First-principles data

Q: What does r²SCAN with spin–orbit coupling give for titanium selenide (TiSe<sub>5</sub>) in Cmcm, No. 63 (remark: The undoped crystal's own electrons and holes change the coefficient by 10 μV/K or more up to 10¹⁹ per cm³ at 300 K, up to 10¹⁹ at 600 K and up to 10²⁰ at 900 K, and the second set's often at heavier doping and lower temperature too. Those values, of which some even have their sign reversed, hang on the gap, and on giving electrons and holes the same relaxation time. r2SCAN usually makes a gap too narrow)?
A: The thermopower S (undoped, a direction, 300 K) is -99 uV/K, the thermopower S (undoped, a direction, 600 K) is -53 uV/K, the thermopower S (undoped, a direction, 900 K) is -22 uV/K, the intrinsic Seebeck coefficient along the b axis at 600 K is -102 uV/K and the intrinsic Seebeck coefficient along the b axis at 900 K is -177 uV/K.

Q: What does EAM (force field) give for Au in Fm-3m (+1.2% uniaxial strain along [110])?
A: The strain energy per atom is 0.540 meV/atom and the uniaxial stress σ (positive in tension) is 0.822 GPa.

Task: estimate the r2SCAN result for BaCaH2O2At2 in Cm.
Answer: lowest zone-center optical phonon frequency (negative if imaginary) 30.22 cm⁻¹

Q: What does r2SCAN give for Ca<sub>2</sub>NiRh<sub>2</sub> intermetallic in Immm, No. 71?
A: The paramagnetic Curie temperature θ<sub>p</sub> is 202 K.

Q: What does r²SCAN+rVV10 give for hafnium tantalum selenide (HfTaSe<sub>4</sub>) in C2/m, No. 12?
A: The shear modulus is 28 GPa and the elastic modulus is 69 GPa.

Q: What does r2SCAN give for Ga<sub>4</sub>Sn intermetallic in C2/m, No. 12?
A: The bulk modulus B is 53 GPa.

Task: estimate the r²SCAN+D3(BJ) result for Ga<sub>3</sub>Se<sub>2</sub>S in P3m1, No. 156 (at 3 gigapascals).
Answer: elastic stiffness c33 75.02 GPa, elastic stiffness c44 20.68 GPa and Voigt-Reuss-Hill Poisson ratio ν<sub>VRH</sub> 0.268

Task: estimate the r2SCAN result for rocksalt lithium bromide in Fm-3m, No. 225.
Answer: formation enthalpy -1.74 eV/atom
As measured, LiBr (Fm-3m) has a formation enthalpy of -350.2 kJ/mol (298 K, thermochemical tables).

Q: What does r²SCAN with spin–orbit coupling give for conduction-band electrons in lanthanum zirconium fluoride (LaZr<sub>2</sub>F<sub>11</sub>) in Ibam, No. 72?
A: The maximum PF/τ at room temperature is 11 ×10¹⁰ W/(m K² s), the maximum PF/τ at 600 K is 16 ×10¹⁰ W/(m K² s) and the maximum PF/τ at 900 K is 16 ×10¹⁰ W/(m K² s).

Q: What does HSE06 with spin–orbit coupling give for aluminum tantalum sulfide (AlTaS<sub>4</sub>) in P2/m, No. 10?
A: The undoped electrical conductivity over relaxation time at room temperature is 4.7e-05 ×10¹⁸ per Ω m s, the undoped electrical conductivity over relaxation time at 600 K is 0.036 ×10¹⁸ per Ω m s and the undoped electrical conductivity over relaxation time at 900 K is 0.44 ×10¹⁸ per Ω m s.

Task: estimate the PBEsol result for ZrKSe<sub>2</sub>F in P2<sub>1</sub>/m, No. 11.
Answer: lowest zone-center optical phonon frequency (negative if imaginary) 29.30 cm⁻¹

Q: What does r2SCAN give for Eu6Mg7H26 in C2/m?
A: The density ρ is 4.16 g cm⁻³.

Q: What does r2SCAN give for sodium scandium aluminum oxide (Na<sub>4</sub>Sc<sub>3</sub>AlO<sub>8</sub>) in R-3m, No. 166?
A: The nearest-neighbour Al–O distance is 2.00 Å, the nearest-neighbour Sc–O distance is 2.10 Å and the nearest-neighbour Na–O distance is 2.37 Å.

Task: estimate the r2SCAN result for TiV4Ru5 in P4/mmm.
Answer: logarithmic volume derivative of the magnetic moment 3.89 and inverse volume compressibility 243 GPa

Q: What does SCAN give for Al<sub>4</sub>InPAs<sub>4</sub> in Imm2, No. 44 (remark: doubtful: it includes the strain energy of another functional's geometry)?
A: The formation enthalpy is -0.56 eV/atom.

Task: estimate the HSE06 result for wurtzite cadmium(II) telluride in P6<sub>3</sub>mc, No. 186.
Answer: theoretical widest band gap in the vicinity of the Fermi level 1.608 eV and theoretical energy of the lowest unoccupied state relative to the highest occupied state 1.608 eV
In the lab, CdTe (P63mc) shows a band gap of 1.47 eV (film, UV-Vis absorption).